Calculated properties

[DFT (PBEsol)] RuPd (space group P4/mmm) (remark: doubtful: the cell and its end members may not have kept one structure): enthalpy of mixing ΔH_mix with respect to pure Fm3̄m palladium and Fm3̄m ruthenium = 202.4 meV per atom
[r2SCAN+rVV10] barium silver sulfide (BaAg₄S₃) (space group #167): net magnetic moment μ = 0.00 μ_B/atom
[DFT (PBEsol)] Zr-Be compound ZrBe₅ (space group #191): temperature coefficient of resistivity (TCR) due to electron-phonon scattering at 300 K = 0.44 % per K
[DFT (PBEsol)] B1 CaO, uniaxial strain ε = +1.5% along [001]: lowest zone-center optical phonon frequency (negative if imaginary) = 235.3 cm^-1
[WC] zinc-blende BP (space group #216): calculated electronic band gap = 1.15 eV; vs measured: band gap 2.0 eV (298 K)
[r2SCAN meta-GGA] Li-Ba-Pb compound LiBaPb₃ (space group #107): mass per unit volume = 8.17 g/cm3, E_hull (compound itself excluded from the hull) = 21 meV per atom, E_coh per atom = 2.91 eV/atom, density of states at the Fermi level = 0.32 per eV per atom
[PW91] HfOs2 (space group P63/mmc), Zr substituting for Hf, 1 in 12: D(E) averaged from about 0.4 eV below to about 0.4 eV above EF = 0.896 states/eV per atom
[DFT (PBEsol)] Y-Rh-Al compound YRh₃Al (space group #221): lowest zone-center optical phonon frequency (negative if imaginary) = -106.4 cm^-1
[HSE06 hybrid DFT] potassium mercury tin telluride (K₂HgSnTe₄) (space group #121): calculated direct band gap = 1.37 eV
[DFT (PBEsol)] ZnCdSSe (space group #160): bulk elastic modulus = 63 GPa
[DFT (PBEsol)] cesium sodium bromide (Cs₂NaBr₃) (space group #164), (112̄0) surface plane, 7.1-Å-thick slab: surface EA = 1.67 eV
[DFT (PBE)] Pb₂S₄O₁₀ (space group #5): mass per unit volume = 4.34 g/cm3, E_hull (compound itself excluded from the hull) = 50 meV per atom, E_coh per atom = 4.31 eV/atom
[PBE0] barium calcium titanium oxide (Ba₃CaTi₄O₁₂) (space group #229): calculated electronic band gap = 3.90 eV
[r2SCAN, from the elastic constants] BaAuPb3 (space group I4mm): polycrystalline longitudinal sound velocity = 2.42 km s⁻¹, polycrystalline transverse sound velocity = 0.98 km s⁻¹, θD from the elastic constants Cij = 104 K
[HSE06 hybrid DFT] trigonal YOF: calculated minimum direct band gap = 6.745 eV; vs measured: band gap 7.2 eV (powder)
[r2SCAN+rVV10] Cs₃SbSe₄ (space group #217): net magnetic moment μ = 0.00 μ_B/atom
[r2SCAN+rVV10] potassium silver iodide (KAgI₂) (space group #36): ΔHf = -0.97 eV/atom
[PBE+D3(BJ)] platinum nickel selenide (PtNiSe₂), 2D sheet (remark: doubtful): E_vac − EF = 5.03 eV
[r2SCAN meta-GGA] niobium ruthenium silicide (NbRuSi) (space group #216): ΔHf = -0.36 eV/atom
[DFT (PBEsol)] nickel gallium telluride (Ni₆GaTe₂) (space group #107): λ⟨ω²⟩ = 61 meV², logarithmic average phonon frequency ω_log = 14.2 meV
[HSE06 hybrid DFT] Zn₂SeCl₂ (space group #119): calculated electronic band gap = 3.65 eV
[DFT (PBE)] 1T-PtSe2 (space group P-3m1), sheet, 1 layer: surface EA = 4.16 eV
[r2SCAN+rVV10] Al₃AsO₆ (space group #148): mass per unit volume = 4.01 g/cm3, E_hull (compound itself excluded from the hull) = 17 meV per atom, E_coh per atom = 5.98 eV/atom
[EAM (force field)] D03 W₃Ta: V/N = 16.3 Å³ per atom